AlPO4 [C2/m] was studied in DFT (r2SCAN), where its formation energy equals -2.84 eV/atom. When AlPO4 (phase not stated) is measured, the formation enthalpy is -1733.8 kJ/mol, or -2.9949 eV/atom (single crystal, 298 K). Within r²SCAN+rVV10, trigonal SiO2 (10-10) on rhombohedral LaAlO3 (11-20), lattice match 3 is found to have a shortest distance across of 1.59 Å. Within DD-r²SCANH, BaO3 [Aea2, no. 41] is found to have a theoretical band gap of 6.17 eV. Al3P2Sb [I-4m2, no. 119] (-1% [001] uniaxial strain) was studied in hybrid DFT (HSE06), where its theoretical smallest direct gap equals 1.843 eV. Holes in AsGa3Se2Te [Cm, no. 8] was studied in HSE06+SOC, where its highest power factor over relaxation time (300 K) equals 5.5 ×10¹⁰ W/(m K² s), its highest power factor over relaxation time (600 K) equals 14 ×10¹⁰ W/(m K² s) and its highest power factor over relaxation time (900 K) equals 23 ×10¹⁰ W/(m K² s). Within r²SCAN+rVV10, face-centered cubic Au (111) on rhombohedral B6P (0001) (remark: this method failed a lab check: work of separation) is found to have a work of separation of 3.23 J/m². Within DD-RSH-CAM, Zn-site In in AlCuTe4Zn2 [I-42m, no. 121] is found to have a transition level above valence band (+1/-1) of 1.93 eV and a transition level below conduction band (+1/-1) of 0.81 eV. Mo0.5W0.5Se2 on PtTe2 was studied in r²SCAN+rVV10 with HSE06 band edges, where its electron barrier from the lower sheet into the upper equals 0.223 eV. CdMg2Se4Zn [I-42m, no. 121] was studied in hybrid DFT (HSE06), where its theoretical band gap equals 2.72 eV. Within hybrid DFT (HSE06), Ta-site Zr in Mg2N3Ta [C2/m, no. 12] (substitution level 1/6) is found to have a theoretical widest gap near the Fermi level of 2.245 eV and a theoretical gap between filled and empty levels of 0.000 eV. langasite-type Ga5La3O14Sn was studied in GW (G0W0 from r²SCAN), where its theoretical least direct gap equals 5.88 eV, its quasiparticle weight at valence top equals 0.77, its quasiparticle weight at conduction bottom equals 0.84, its theoretical band gap with spin-orbit coupling equals 5.79 eV and its theoretical least direct gap with spin-orbit coupling equals 5.88 eV. Experimentally, Ga5La3O14Sn (P321) has a band gap of 4.6 eV (UV-vis absorption edge). MnPaBr6 [R-3] was studied in r²SCAN+U+rVV10, where its energy above hull equals 36 meV/atom, its density equals 5.13 g/cm³ and its formation energy with spin-orbit coupling equals -1.486 eV/atom. Within PET-OMAD-S (machine-learned potential), AlN3Ti2V2 [P6_3/mmc, no. 194] is found to have a shear modulus (Hill average) of 129.0 GPa, a Young's modulus (Hill average) of 320.9 GPa, an elastic constant C11 of 357.9 GPa, an elastic constant C12 of 118.3 GPa, an elastic constant C13 of 140.0 GPa and an elastic constant C33 of 364.9 GPa. CoRhZr2 [Pmn2_1, no. 31] was studied in DFT (r2SCAN), where its bulk modulus equals 143 GPa. AgF10Sr4(01-18) [R-3m, no. 166] (top layer F, then Sr, from the bulk band edges) was studied in DFT (r2SCAN), where its surface electron affinity equals 5.70 eV. CuS7SiSm3 [P6_3, no. 173] was studied in DFT (r2SCAN), where its electron Frohlich coupling equals 1.43, its electron polaron binding equals 46 meV, its electron polaron mass equals 0.97 m_e, its hole Frohlich coupling equals 2.00, its hole polaron binding equals 64 meV and its hole polaron mass equals 1.9 m_e. C15H18O2 [P-1, no. 2] was studied in r²SCAN+rVV10, where its electron effective mass equals 3.30 m_e. C4H3N2O3PZn [P21/c] was studied in r²SCAN+rVV10, where its nearest neighbours (C–H) equals 1.08 Å, its nearest neighbours (C–N) equals 1.33 Å, its nearest neighbours (P–O) equals 1.52 Å and its nearest neighbours (Zn–O) equals 1.96 Å. Within DFT (r2SCAN), Ac3O8Ru [C2/m, no. 12] is found to have a mean Bader charge (Ac) of 2.30 e, a mean Bader charge (Ru) of 2.34 e and a mean Bader charge (O) of -1.16 e. Within PET-OMAD-S (machine-learned potential), Be3Se5TeZn3 [P3m1, no. 156] is found to have an elastic constant C44 of 30.67 GPa, a Poisson's ratio (Hill average) of 0.276, a longitudinal speed of sound in a polycrystal of 4.706 km/s, a transverse speed of sound in a polycrystal of 2.619 km/s and an elastic Debye temperature of 317.4 K. Within r²SCAN+U, F6InMnMo [P-31c, no. 163] is found to have a rms displacement along one axis at 0 K (Mn) of 0.052 Å, a rms displacement along one axis at 0 K (In) of 0.056 Å, a rms displacement along one axis at 0 K (Mo) of 0.044 Å and a rms displacement along one axis at 0 K (F) of 0.074 Å. BaNdAgTe2Se [Cmcm] was studied in r²SCAN+rVV10, where its field gradient Vzz (Ag) equals -1.23 ×10²¹ V/m², its field gradient's asymmetry (Ag) equals 0.31, its field gradient Vzz (Ba) equals -1.30 ×10²¹ V/m², its field gradient's asymmetry (Ba) equals 0.64, its quadrupole coupling size (Ba) equals 7.43 MHz and its highest NQR line (Ba) equals 3.96 MHz. face-centered cubic Au (111)/rhombohedral KLaTe2 (10-14) was studied in r²SCAN+rVV10 with HSE06 band edges (remark: this method failed a lab check: a barrier's change between two metals on one substrate), where its electron barrier equals 0.980 eV and its hole barrier equals 0.979 eV. Within r²SCAN+rVV10, C10H8CaO11Zn [P2/c, no. 13] is found to have an electron effective mass of 2.80 m_e. Au2AlTe3 [Cc] was studied in r²SCAN+rVV10, where its formation energy equals -0.17 eV/atom. Al2CO [Pna2_1, no. 33] was studied in DFT (r2SCAN), where its formation energy equals -1.43 eV/atom. Within r²SCAN+rVV10, AmBi2Cd [I4/mmm, no. 139] is found to have a nearest neighbours (Cd–Bi) of 3.08 Å, a nearest neighbours (Bi–Bi) of 3.26 Å and a nearest neighbours (Am–Bi) of 3.36 Å. Al4O12Sb2Sr [I4/m, no. 87] (600 K) was studied in DFT (r2SCAN), where its lattice thermal conductivity equals 3.1 W/(m K), its isotopically pure lattice thermal conductivity equals 3.1 W/(m K), its lattice thermal conductivity in 100 nm grains equals 2.7 W/(m K), its lattice thermal diffusivity equals 0.93 mm²/s, its isochoric heat capacity equals 3.36 MJ/(m³ K) and its heat capacity weighted anharmonic linewidth percent of frequency equals 2.6. Holes in NaHoSe2 [R-3m] was studied in r²SCAN+SOC, where its highest power factor over relaxation time (with a coefficient of at least 100 microvolt per K, 300 K) equals 5.7 ×10¹⁰ W/(m K² s). Within DFT (r2SCAN), SmTaO4 [C2/c] is found to have an elastic constant (C44) of 71.2 GPa, an elastic constant (C55) of 82.1 GPa, an elastic constant (C66) of 62.8 GPa, an elastic constant (C15) of 19.7 GPa, an elastic constant (C25) of -1.2 GPa and an elastic constant (C35) of -23.1 GPa. B2Cs5O10ScW(001) [P2_1, no. 4] was studied in DFT (r2SCAN), where its surface energy equals 0.10 J/m2. Within r²SCAN+rVV10, InPb2S5Y [Cmc2_1, no. 36] is found to have a theoretical least direct gap of 1.95 eV and a theoretical band gap with spin-orbit coupling of 1.58 eV.